Calculated properties

We ran HSE06 hybrid DFT on PaLaCa2O6 (R3) and found that its calculated minimum direct band gap is 5.46 eV, its calculated band gap with SOC is 5.16 eV and its calculated lowest direct bandgap including spin-orbit interaction is 5.18 eV.
When AuYSrTe3 (Pnma) is calculated with HSE06 hybrid DFT, the calculated minimum direct band gap is 1.27 eV, the calculated band gap with SOC is 1.12 eV and the calculated lowest direct bandgap including spin-orbit interaction is 1.13 eV.
When CuAg3Cl8 (C2/m) is calculated with HSE06 hybrid DFT, the calculated minimum direct band gap is 1.53 eV.
When Cd2Na4Si3O10 (C2/c) is calculated with HSE06 hybrid DFT, the calculated minimum direct band gap is 4.47 eV and the calculated band gap with SOC is 4.46 eV.
When UAgK2Se4 (P2/m) is calculated with HSE06 hybrid DFT, the calculated minimum direct band gap is 0.68 eV.
When C14H10O4 (P2/c) is calculated with HSE06 hybrid DFT, the calculated minimum direct band gap is 3.70 eV and the calculated band gap with SOC is 3.25 eV.
When TlSrSBr (R3m) is calculated with HSE06 hybrid DFT, the calculated minimum direct band gap is 3.41 eV, the calculated band gap with SOC is 3.26 eV and the calculated lowest direct bandgap including spin-orbit interaction is 3.27 eV.
We ran HSE06 hybrid DFT on PuRbBr5 (C2/c) and found that its calculated minimum direct band gap is 1.96 eV.
We ran HSE06 hybrid DFT on Mg3Rb4Br10 (I4/mmm) and found that its calculated minimum direct band gap is 4.70 eV and its calculated band gap with SOC is 4.20 eV.
When AgTe2S4 (C2/m) is calculated with HSE06 hybrid DFT, the calculated minimum direct band gap is 0.62 eV, the calculated band gap with SOC is 0.18 eV and the calculated lowest direct bandgap including spin-orbit interaction is 0.60 eV.
When Bi2NiO6 (Pnnm) is calculated with r²SCAN+U, the calculated minimum direct band gap is 0.30 eV and the calculated band gap with SOC is 0.23 eV.
When BeAg2GeTe4 (I-4) is calculated with HSE06 hybrid DFT, the calculated minimum direct band gap is 1.20 eV.
When BiTeCl (P63mc) (on the r2SCAN+rVV10 structure) is calculated with r²SCAN0, the calculated minimum direct band gap is 2.63 eV. As measured, BiTeCl (P63mc) has a band gap of 0.77 eV (an absorption edge that doping may raise slightly, at 5 K, by infrared transmission, on thin flakes).
We ran r2SCAN meta-GGA on La2AgS4 (P21/c) and found that its calculated minimum direct band gap is 2.23 eV.
We ran HSE06 hybrid DFT on Mg2RbCs2Br7 (I4/mmm) and found that its calculated minimum direct band gap is 4.82 eV and its calculated band gap with SOC is 4.41 eV.
We ran r2SCAN meta-GGA on PuLi3S3 (R-3) and found that its calculated minimum direct band gap is 0.77 eV.